First-principles data

orthorhombic tin telluride (SnTe) (Pnma, #62), under biaxial strain of +0.8% in the (100) plane by rev-vdW-DF2 → volume 32.6 Å³/atom; vs lab value: unstrained SnTe (Fm-3m): volume 31.11 Å³/atom (diffraction)
hexagonal rubidium platinum arsenide (Rb5PtAs2) (P63/mmc, #194) by r2SCAN+rVV10 → mean Bader basin volume (Rb) 31.8 Å³, mean Bader basin volume (Pt) 35.0 Å³, mean Bader basin volume (As) 48.8 Å³
Mg17HgSi9 (R3) by r²SCAN → volume 21.2 Å³/atom
Ba2Mg7 (R-3m) by r²SCAN → interband ε2 (3 eV) 6.4, interband ε2 (5 eV) 1.7